Calculated properties

| formula | space group | system | method | remark | result | lab value |
|---|---|---|---|---|---|---|
| CsKGa2S4 | I422 | - | GGA-PBEsol | - | E_form -1.01 eV per atom | - |
| Cs2NaMn(CN)6 | P21/c | - | r²SCAN | - | number of 5p electrons per cesium atom in filled states 6.0; mean energy of the filled cesium 5p states measured from the valence band edge -7.84 eV; number of 3d electrons per manganese atom in filled states 5.5; mean energy of the filled manganese 3d states measured from the valence band edge -3.11 eV; number of 2p electrons per carbon atom in filled states 2.5; mean energy of the filled carbon 2p states measured from the valence band edge -4.20 eV | - |
| NaVSi2O6 pyroxene | - | - | r2SCAN0 | - | K0 134 GPa | bulk modulus 114.7 GPa (single crystal, single-crystal XRD in diamond-anvil cell to 11 GPa) |
| Pd2PtAu8 | C2/m | - | r²SCAN | - | shortest Pd–Au bond length 2.83 angstrom; nearest-neighbour spacing d(Au–Au) 2.85 angstrom; shortest Pt–Au bond length 2.86 angstrom | - |
| Ta3Mo4 | R-3m | - | r²SCAN | - | K0 246 GPa | - |
| L12 HfPt3 | - | -1.5% biaxial strain in the (001) plane | GGA-PBEsol | - | lowest zone-centre optic mode frequency (negative when imaginary) 113.6 cm^-1 | - |
| ZnFe2Cl8 | C2/m | - | r2SCAN+U+rVV10 | - | atomic volume 25.2 Å³ per atom | - |
| BaH2 | Pnma | - | r²SCAN | - | highest LO frequency of the IR-active modes 1027 cm^-1 | - |
| P-6m2 MoP(10-11) on I-42d MgSiAs2(001) | - | - | r2SCAN+rVV10 | - | shortest distance across the interface 2.44 angstrom; interface dipole Δ -0.89 eV | - |
| Ba2Sc2Sb2S | I4/mmm | - | r2SCAN+rVV10 | - | Vzz(Ba) -4.77 ×10²¹ V/m²; barium electric field gradient (EFG) asymmetry parameter 0.00; size of the Ba NMR quadrupolar coupling CQ 27.2 MHz; highest ν_NQR(Ba) 13.6 MHz; Vzz(Sc) -5.51 ×10²¹ V/m²; scandium electric field gradient (EFG) asymmetry parameter 0.47 | - |
| CuHg2AlTe4 | Pmn21 | conduction-band electrons | r2SCAN + SOC | The undoped crystal's own electrons and holes change the coefficient by 10 μV/K or more up to 10¹⁸ per cm³ at 900 K, and the second set's often at heavier doping and lower temperature too. Those values hang on the gap, and on giving electrons and holes the same relaxation time. r2SCAN usually makes a gap too narrow. HSE06 gives these bands a gap of 0.80 eV | thermopower at 300 K for a doping level of 1e+19 cm⁻³ -49 μV/K; thermopower at 300 K for a doping level of 1e+20 cm⁻³ -62 μV/K | - |
| YNi2Si2 | I4/mmm | - | HSE06 | - | E_form -0.89 eV per atom | - |
| Al7BN8 | Cm | As interstitial (As_{i}) | r2SCAN with HSE06 band edges | - | zero-phonon transition energy for hole capture by the q = 0 defect 2.83 eV; average phonon energy for hole capture in charge state 0 62 meV; Eem (radiative h⁺ capture, initial charge 0) 1.68 eV | - |
| BaPd3Ga2 | P6/mmm | Au substituting for Pd, 1 in 18 | vdW-DF3-opt2 | doubtful: it includes the strain energy of another functional's geometry | ΔE_sub 0.71 eV | - |
| alpha-platinum(IV) oxide | P-3m1 | - | HSE06 | - | computed minimum direct band gap 3.60 eV; computed band-gap energy (incl. SOC) 3.04 eV; computed Eg^dir (with SOC) 3.60 eV | PtO2 (P-3m1): band gap 1.8 eV (nanostructure, quoted from Jin et al.) |
| Zr2AsTe | R3m | - | r²SCAN | - | spin polarization P of the electric current (P < 0 for minority spin) 0.00 %; lowest Drude plasma frequency in any crystal direction 4.19 eV; largest principal plasma frequency 4.76 eV; ρλ figure of merit 14.2 10⁻¹⁶ Ω m²; (ρλ)_min (best transport axis) 11.9 10⁻¹⁶ Ω m²; product of bulk resistivity and mean free path along the least favourable axis 15.7 10⁻¹⁶ Ω m² | - |